Simulation summary

Compound & Space group & Case & Method & Result & measured \\
\hline
Ba$_{5}$In$_{4}$Te$_{4}$S$_{7}$ & Imm2, orthorhombic & - & HSE06, corrected for spin-orbit coupling & theoretical least direct gap 2.00 eV & band gap 2.13 eV (optical absorption edge) \\
calcium iron titanium oxide (CaFe$_{3}$Ti$_{4}$O$_{12}$) & Im-3, cubic & - & r²SCAN+U & bulk modulus 217 GPa & - \\
lithium manganese iron oxide (LiMnFeO$_{4}$) & Imma, orthorhombic & - & r²SCAN+U & rms displacement along one axis at 0 K (Li) 0.081 Å; rms displacement along one axis at 0 K (Mn) 0.035 Å; rms displacement along one axis at 0 K (Fe) 0.040 Å; rms displacement along one axis at 0 K (O) 0.051 Å & - \\
intermetallic Eu$_{3}$Co$_{2}$In$_{15}$ & P4/mbm, tetragonal & 151Eu Mössbauer resonance & DFT (r2SCAN) & mean isomer shift against EuF3 -10.5 mm/s & - \\